DFT results

Q: What does AK13 give for PbB2SiO6 (space group R-3)?
A: The average high-frequency dielectric constant is 3.403, the isotropically averaged refractive index n(λ → ∞) is 1.845 and the birefringence (n_e − n_o) is -0.058.

Task: estimate the BLYP+U result for CuInC4N4 (space group P-43m).
Answer: average high-frequency dielectric constant 2.457, isotropically averaged refractive index n(λ → ∞) 1.568 and birefringence (n_e − n_o) 0.000

Q: What does GAM give for Mg3Al2O6 (space group R3m)?
A: The average high-frequency dielectric constant is 2.986, the isotropically averaged refractive index n(λ → ∞) is 1.728 and the birefringence (n_e − n_o) is -0.023.

Task: estimate the PBEsol result for Cd2MgCaSe4 (space group P2/m) (remark: doubtful).
Answer: average high-frequency dielectric constant 8.573 and isotropically averaged refractive index n(λ → ∞) 2.928

Task: estimate the r2SCAN result for Cs2Rb2AuI2Cl (space group P2/m).
Answer: average high-frequency dielectric constant 2.781 and isotropically averaged refractive index n(λ → ∞) 1.668

Q: What does r2SCAN+D3(BJ)-ATM give for AgIrS2 (space group P-3m1) (lattice fixed to that of NaIrS2) (remark: doubtful)?
A: The average high-frequency dielectric constant is 14.56 and the isotropically averaged refractive index n(λ → ∞) is 3.816.

Task: estimate the r2SCAN result for KRbMg2Sb2 (space group P4mm).
Answer: average high-frequency dielectric constant 6.551 and isotropically averaged refractive index n(λ → ∞) 2.559

Q: What does r2SCAN+D3(BJ)-ATM give for Mg2Cd2ZnS5 (space group Cm)?
A: The average high-frequency dielectric constant is 4.701 and the isotropically averaged refractive index n(λ → ∞) is 2.168.

Q: What does PBEsol give for AgGaGeSe4 (space group I-4) (ε_[100] = +1.2%, uniaxial) (remark: doubtful)?
A: The average high-frequency dielectric constant is 9.638 and the isotropically averaged refractive index n(λ → ∞) is 3.104.

Task: estimate the r2SCAN+D3(BJ)-ATM result for Sr2Ca2AsS2Cl (space group Imm2).
Answer: average high-frequency dielectric constant 5.031 and isotropically averaged refractive index n(λ → ∞) 2.243

Task: estimate the SG4 result for Ag2POF5 (space group Imm2).
Answer: average high-frequency dielectric constant 2.377 and isotropically averaged refractive index n(λ → ∞) 1.542

Task: estimate the r2SCAN result for wurtzite BP.
Answer: average high-frequency dielectric constant 8.677
Experimentally, BP (F-43m) has an electronic permittivity of 7.8 (300 K).

Q: What does PBEsol+D3(BJ)-ATM give for LiTaIrAl (space group F-43m) (remark: doubtful)?
A: The average high-frequency dielectric constant is 20.87 and the isotropically averaged refractive index n(λ → ∞) is 4.568.

Q: What does r2SCAN give for CsZnSbBr4Cl2 (space group C2)?
A: The average high-frequency dielectric constant is 3.301 and the isotropically averaged refractive index n(λ → ∞) is 1.817.

Q: What does PBEsol give for rocksalt TlBr (space group Fm-3m)?
A: The average high-frequency dielectric constant is 5.374, the isotropically averaged refractive index n(λ → ∞) is 2.318 and the birefringence (n_e − n_o) is 0.000.
Experiment gives TlBr (Pm-3m) a refractive index of 2.35 (at 750 nm). Experiment gives TlBr (cubic, Pm-3m) an electronic permittivity of 5.34.

Task: estimate the PBEsol result for YBO2S (space group Cmc21).
Answer: average high-frequency dielectric constant 3.950 and isotropically averaged refractive index n(λ → ∞) 1.988

Task: estimate the PBEsol result for La4Se3O4 (space group Amm2) ((010)-plane biaxial strain: -0.8%) (remark: doubtful: the k-mesh, or the interpolation on it, may be too coarse).
Answer: average high-frequency dielectric constant 10.98

Task: estimate the PBEsol result for Na6Al2AsP3 (space group Cm).
Answer: average high-frequency dielectric constant 6.913 and isotropically averaged refractive index n(λ → ∞) 2.629

Q: What does PBEsol give for Ga3Al3P4As2 (space group Pmm2) (remark: doubtful)?
A: The average high-frequency dielectric constant is 9.991, the isotropic average of the lattice thermal conductivity tensor at 300 K is 25.51 W/m·K, the isotropic average of the lattice thermal conductivity tensor at 300 K in the absence of isotopic disorder is 25.88 W/m·K and the isotropically averaged refractive index n(λ → ∞) is 3.161.

Q: What does PBEsol give for CsPbBr3 (space group I4/mcm) (+1.6% biaxial strain in (110), no Poisson relaxation)?
A: The average high-frequency dielectric constant is 4.524 and the isotropically averaged refractive index n(λ → ∞) is 2.127.

Task: estimate the AM05 result for BeTe (space group P4_2/mnm) (ε_[110] = +2%, uniaxial).
Answer: average high-frequency dielectric constant 7.028 and isotropically averaged refractive index n(λ → ∞) 2.651
Measurements on unstrained BeTe (F-43m) find an electronic permittivity of 6.9 and a refractive index of 2.65 (at 589 nm).

Q: What does r2SCAN give for Fr2Cs3HBr4 (space group Cm)?
A: The average high-frequency dielectric constant is 2.547 and the isotropically averaged refractive index n(λ → ∞) is 1.596.

Task: estimate the r2SCAN+D3(BJ)-ATM result for defect stannite ZnGa2Se4 (space group I-42m).
Answer: average high-frequency dielectric constant 6.874 and isotropically averaged refractive index n(λ → ∞) 2.622

Task: estimate the PBEsol result for KAlS2 (space group C2/c).
Answer: average high-frequency dielectric constant 3.591 and isotropically averaged refractive index n(λ → ∞) 1.895

Q: What does PBEsol give for ZnTe (space group P42/mnm)?
A: The average high-frequency dielectric constant is 8.351, the isotropic average of the lattice thermal conductivity tensor at 300 K is 5.398 W/m·K, the 300 K lattice thermal conductivity (LTC) transverse to the c axis is 4.661 W/m·K, the c-axis κ_lat at 300 K is 6.872 W/m·K, the isotropic average of the lattice thermal conductivity tensor at 300 K in the absence of isotopic disorder is 5.531 W/m·K and the isotropically averaged refractive index n(λ → ∞) is 2.890.
In the lab, ZnTe (F-43m) shows an electronic permittivity of 7.28, a thermal conductivity of 18 W/(m K) (300 K) and a refractive index of 2.79 (at 1064 nm).

Task: estimate the N12 result for NaCd2GaSe4 (space group I-42m) (remark: doubtful).
Answer: average high-frequency dielectric constant 6.358 and isotropically averaged refractive index n(λ → ∞) 2.522

Task: estimate the r2SCAN+D3(BJ) result for Ag2LaYSe4 (space group P2/m) (lattice fixed to that of Na2LaYSe4).
Answer: average high-frequency dielectric constant 7.305 and isotropically averaged refractive index n(λ → ∞) 2.703

Q: What does r2SCAN give for In2GaAl3Sb6 (space group P31m) (remark: doubtful)?
A: The average high-frequency dielectric constant is 11.79 and the isotropically averaged refractive index n(λ → ∞) is 3.433.

Q: What does PBEsol give for Cd3PBrI2 (space group Pm) (-1.5% uniaxial strain along [010]) (remark: doubtful)?
A: The average high-frequency dielectric constant is 5.538 and the isotropically averaged refractive index n(λ → ∞) is 2.353.

Q: What does PBEsol give for LuBiO4 (space group P2_1/c) (remark: doubtful)?
A: The average high-frequency dielectric constant is 7.296 and the isotropically averaged refractive index n(λ → ∞) is 2.701.

Q: What does r2SCAN+D3(BJ)-ATM give for SnC (space group P4_2/mnm) (ε_[001] = +0.5%, uniaxial) (remark: doubtful)?
A: The average high-frequency dielectric constant is 8.832 and the isotropically averaged refractive index n(λ → ∞) is 2.972.

Q: What does PBEsol give for GaAl2P2N (space group Imm2) (remark: doubtful)?
A: The average high-frequency dielectric constant is 9.471 and the isotropically averaged refractive index n(λ → ∞) is 3.077.